compound	space group	system	functional	remark	result	expt.
BiAsO$_{3}$	P2$_{1}$/c	-	r2SCAN+rVV10 shifted to the HSE06 gap	-	threshold energy for direct absorption of 1 per micrometer 4.08 eV; calculated absorption onset relative to the band gap 0.49 eV; threshold energy for direct absorption of 10 per micrometer 4.37 eV; direct contribution to the absorption coefficient at 589 nm 0.00 per μm; theoretical maximum power conversion efficiency of a 0.5 μm thick solar cell from direct absorption 0.0 %	-
IrMn	P4/mmm	-	rVV10	-	density of states within about 0.4 eV of the Fermi energy 1.043 states/eV per atom; largest single-site spin moment (m$_{max}$) 2.181 μ_B	-
BiCl3	P-31m	-	r2SCAN+rVV10	-	cell volume per atom 30.9 A^3/atom	BiCl3 (Pna21): volume = 27.58 Å³/atom (diffraction)
SrBi$_{2}$SnO$_{6}$	R3	Pb dopant on a Sn site, substituted fraction x = 1/4	HSE	-	calculated maximum gap around the Fermi energy 3.137 eV; calculated HOMO-LUMO gap 3.137 eV	-
Ga$_{2}$Al$_{2}$N$_{3}$P	Cm	under uniaxial strain of -2% in the [001] direction	GGA-PBEsol	-	calculated band-gap energy 0.00 eV	-
IrCuAg	P4/nmm	-	r²SCAN	-	cell volume per atom 14.3 A^3/atom	-
In$_{3}$P$_{2}$As	Imm2	-	PET-MAD-S 1.6 (machine-learned potential)	-	G$_{H}$ 27.72 GPa; isotropic Young's modulus in the Voigt–Reuss–Hill (VRH) scheme 72.29 GPa; ν$_{VRH}$ 0.304; theoretical Vickers hardness (H$_{v}$, empirical model) 4.185 GPa; longitudinal wave velocity of the polycrystalline aggregate 4.434 km s⁻¹; transverse sound velocity v$_{t}$ of the polycrystalline aggregate 2.353 km s⁻¹	-
tetragonal GeO$_{2}$ (100) deposited on cubic CaTe (100)	-	-	r2SCAN+rVV10	-	work of separation per unit area 0.906 J/m²; shortest distance across the interface 2.27 angstrom; interfacial dipole shift 1.87 eV	-
wurtzite beryllia	-	-	mBJ	-	calculated lowest direct bandgap 9.607 eV	band gap = 10.63 eV (wurtzite, 77 K, direct)
Cs$_{2}$RbNpBr$_{6}$	P2$_{1}$/c	-	r2SCAN+rVV10	-	volume magnetization μ$_{0M}$ 0.11 T	-
La$_{2}$Mo$_{2}$Si$_{2}$C	C2/m	-	r²SCAN	-	plasma frequency 1.79 eV; rms band velocity at the Fermi level 3.42 ×10⁵ m/s; interconnect figure of merit ρλ 59.5 ×10⁻¹⁶ Ω m²; minimum plasma frequency 1.40 eV; maximum Drude plasma frequency 2.12 eV; best-axis ρλ 44.7 ×10⁻¹⁶ Ω m²	-
Pmc21 AlInN2(100) [wurtzite (11-20)] on P-3m1 La2O2S(01-11)	-	-	r2SCAN+rVV10	-	work of separation per unit area 1.59 J/m²; shortest distance across the interface 1.81 angstrom; interfacial dipole shift 1.51 eV	-
RuO$_{2}$/AlGaAs$_{2}$ (110) contact	-	-	r²SCAN	-	interface energy E$_{int}$ -4.38 J/m²	-
trinickel aluminide	Fm$\bar{3}$m	-	GGA-PBEsol	-	lowest optical phonon frequency at Γ (imaginary shown as negative) 189.1 1/cm	-
Ba$_{2}$SrCaPt	P4/mmm	-	r²SCAN	-	plasma frequency 2.76 eV; rms band velocity at the Fermi level 4.64 ×10⁵ m/s; interconnect figure of merit ρλ 30.9 ×10⁻¹⁶ Ω m²; minimum plasma frequency 2.75 eV; maximum Drude plasma frequency 2.78 eV; best-axis ρλ 30.6 ×10⁻¹⁶ Ω m²	-
ScPt$_{6}$Bi	P4/mmm	-	r²SCAN	-	ρ 17.65 g/cm^3; average nearest-neighbour interatomic distance 2.803 angstrom; lattice parameter along the a axis 5.749 angstrom; length of lattice vector c 4.054 angstrom; average nearest-neighbor distance at the 12-coordinate Pt site 2.873 angstrom	-
amorphous Ta$_{0.62}$Ba$_{0.15}$Zr$_{0.13}$Ge$_{0.1}$O$_{2.16}$	-	-	r2SCAN+rVV10	a learned potential made the glass	mass density 6.899 g/cm^3; modulus of elasticity 85.842 GPa; avg. CN of cations 6.161; avg. bond length 2.166 angstrom; energy of formation ΔE$_{f}$ -3.060 eV per atom	-
As3Cl14Br	I4/m	-	GGA-PBEsol	-	calculated lowest direct bandgap 0.798 eV	-
NbBO$_{4}$	I4$_{1}$/amd	hole-type charge carriers	r2SCAN with spin–orbit coupling	-	peak thermoelectric power factor per relaxation time at 300 K 9.9 ×10¹⁰ W/(m K² s); peak thermoelectric power factor per relaxation time at 600 K 24 ×10¹⁰ W/(m K² s); peak thermoelectric power factor per relaxation time at 900 K 42 ×10¹⁰ W/(m K² s)	-
HfTiFe$_{4}$	F$\bar{4}$3m	-	r²SCAN	-	E$_{form}$ -0.24 eV per atom	-
orthorhombic ZnSiN2	Pna21	-	rev-vdW-DF2	-	calculated band-gap energy 3.34 eV	-
AlB2-type hafnium diboride	P6/mmm	free carriers (electrons)	r2SCAN with spin–orbit coupling	The undoped crystal's own electrons and holes change the coefficient by 10 μV/K or more up to 10²¹ per cm³ at 300 K, up to 10²¹ at 600 K and up to 10²¹ at 900 K, and the second set's often at heavier doping and lower temperature too. Those values hang on the overlap, and on giving electrons and holes the same relaxation time. r2SCAN can close a real gap. HSE06 gives these bands no gap	Seebeck coefficient S at T = 600 K and doping concentration 1e+18 cm⁻³ -22 μV/K; Seebeck coefficient S at T = 600 K and doping concentration 1e+19 cm⁻³ -22 μV/K; Seebeck coefficient S at T = 600 K and doping concentration 1e+20 cm⁻³ -21 μV/K; Seebeck coefficient S at T = 600 K and doping concentration 1e+21 cm⁻³ -18 μV/K	-
TaNb$_{3}$N	P2/m	-	r²SCAN	-	electric field gradient (EFG) V$_{zz}$ at tantalum nuclei 13.6 ×10²¹ V/m²; asymmetry parameter of the electric field gradient at Ta 0.53; magnitude of the Ta quadrupole coupling constant 1040 MHz; max. NQR freq. (Ta) 216 MHz; electric field gradient (EFG) V$_{zz}$ at nitrogen nuclei -1.65 ×10²¹ V/m²; asymmetry parameter of the electric field gradient at N 0.67	-
TiW$_{3}$S$_{6}$Se$_{2}$	R$\bar{3}$m	-	HSE	-	calculated band-gap energy 0.00 eV	-